Crystal  Space group  Case  Method  Remark  Result  experimental value
monolayer α-In2Se3 (octahedral In down) in contact with Ta(110)  -  -  r²SCAN+rVV10  the sheet didn't stay whole  unrelaxed work of separation 6.168 J/m²; spacing 1.934 Å; work function of the contact 4.976 eV; change of vacuum level on adding the sheet -0.223 eV  -
BaAuIn2Sn  I4mm  -  DFT-r2SCAN  -  nearest neighbours (Au–Sn) 2.75 Å; nearest neighbours (Au–In) 2.80 Å; nearest neighbours (Ba–Sn) 3.64 Å  -
cubic Zn3CdS4  P-43m, No. 215  -  DFT-r2SCAN  -  electron Frohlich coupling 0.553; electron polaron binding 22 meV; electron polaron mass 0.21 m_e; hole Frohlich coupling 1.18; hole polaron binding 48 meV; hole polaron mass 1.2 m_e  -
Sr2YMg  P4mm  -  DFT-r2SCAN  -  nearest neighbours (Y–Mg) 3.28 Å; nearest neighbours (Sr–Mg) 3.64 Å; nearest neighbours (Sr–Y) 3.90 Å  -
trigonal Sr3P2  P-3m1, No. 164  -  DFT-r2SCAN  doubtful: it relaxed to a cell whose proportions differ from the given one's by over 8%  calculated smallest direct gap 2.001 eV  -
rhombohedral Zn2HgMg2Te5  R3m, No. 160  -  DFT-HSE06  -  formation energy -0.70 eV per atom  -
tetragonal YTe2  P4/nmm, No. 129  -  r²SCAN+rVV10  -  states at Fermi level with spin-orbit coupling 0.16 per eV per atom  -
cubic MgIn2S4(100)/orthorhombic SiS2(010) heterointerface  -  -  r²SCAN+rVV10 with HSE06 band edges  -  valence offset (film less substrate) -0.383 eV; conduction offset (film less substrate) -1.53 eV  -
cubic GdHO  F-43m, No. 216  -  DFT-r2SCAN  -  mean spins with what they induce (Gd) 7 μB  -
tetragonal AuCu3Ca2As4  P-4m2, No. 115  -  DFT-r2SCAN  -  electrons per atom (filled shells, As 4p) 4.2; band centre from the Fermi level (filled shells, As 4p) -3.69 eV  -
triclinic SnPb2MgSe4  P-1, No. 2  neutral V_{Pb} center, pure-element reservoirs, 32-atom supercell  DFT-HSE06  -  formation energy 1.38 eV  -
monoclinic USrBr6  C2/c, No. 15  -  r²SCAN+rVV10  -  formation energy -1.88 eV per atom  -
orthorhombic MgNa2Cl4  Pbam, No. 55  (100) surface plane, Cl-terminated, with Cl and Na beneath, from the bulk band edges  DFT-HSE06  -  surface electron affinity 1.99 eV  -
KCrV2O7  P2/c  (210) surface, ending in O over O and O, from the bulk band edges  r²SCAN+U  -  surface ionization energy 6.97 eV  -
tetragonal Hg8Te  P4/m, No. 83  -  r²SCAN+rVV10  -  volume 26.7 Å³ per atom  -
cubic NbTi3N4  Pm-3m, No. 221  -  DFT-r2SCAN  -  shear modulus 190 GPa; Young's modulus 472 GPa; Poisson ratio 0.24; density 6.17 g/cm³; hydrostatic bulk modulus 305 GPa; universal anisotropy index 0.31  -
ZrAlSe  P4/nmm  on the lattice of ZrGaSe  SevenNet-0 (machine-learned potential)  -  lowest optical phonon at the zone centre (negative if imaginary) 77.57 cm⁻¹  -
cubic In5Gd3O12  Ia-3d, No. 230  -  DFT-HSE06  -  calculated least direct gap 3.40 eV  -
P41212 SiO2(001) on Pnma Ba3GeO(010)  -  -  r²SCAN+rVV10  -  shortest distance across 1.58 Å  -
tetragonal PtFe2Ti  P4/mmm, No. 123  -  DFT-r2SCAN  -  colour CIELAB (L*) 84; colour CIELAB (a*) -3; colour CIELAB (b*) 4; colour CIELAB (C*) 5  -
tetragonal NaI3O8  P-4, No. 81  evaluated at temperature T = 300 K  DFT-r2SCAN  -  frequency below which heat is carried (50%) 31 cm-1; frequency below which heat is carried (90%) 155 cm-1  -
trigonal InLiTe2  P-3m1, No. 164  ε_[11-20] = -0.75%, uniaxial  PET-OMat-S (machine-learned potential)  -  lowest optical phonon at the zone centre (negative if imaginary) 74.16 cm⁻¹  -
rhombohedral GaRh4Ge3  R3, No. 146  -  DFT-r2SCAN  -  shear modulus 59 GPa; Young's modulus 156 GPa  -
rock-salt PbTe  Fm-3m, No. 225  -  DFT (LDA)  -  volume 32.5 Å³ per atom  volume = 29.18 Å³/atom (diffraction)